rock-salt lithium chloride, pressure: 5 GPa by GGA-PBEsol => Poisson's ratio (Hill average) 0.246, longitudinal speed of sound in a polycrystal 6.477 km/s, transverse speed of sound in a polycrystal 3.758 km/s, elastic Debye temperature 509.2 K; vs observed: LiCl (Fm-3m) at ambient pressure: Poisson's ratio = 0.245 (298 K), Debye temperature = 422 K (calorimetric, limit T to 0 K); LiCl (rock salt, Fm-3m) at ambient pressure: longitudinal speed of sound = 5.256 km/s (295 K, Hill average of measured single-crystal constants, ultrasonic pulse), transverse speed of sound = 3.046 km/s (295 K, Hill average of measured single-crystal constants, ultrasonic pulse)
Zn-doped (10^19.3 cm⁻³) InAs alloyed with 47% GaAs and grown at 500 °C with an anion share of 0.8 by VASP (PBEsol) => log10 of the holes per cm³ 19.30, acceptor level 0.0181 eV, log10 of the solubility per cm³ 20.34, supersaturation -0.380 eV
cubic titanium carbide, pressure: 3 GPa by GGA-PBEsol (remark: without LO-TO splitting) => highest zone-center phonon 552 cm⁻¹
LaTcSi (P4/nmm) by GGA-PBEsol => logarithmic mean energy of the phonons that couple 10.5 meV, London penetration depth without defects 86 nm, coherence length without defects 531 nm, product of λ and the phonons' mean square energy 125 meV²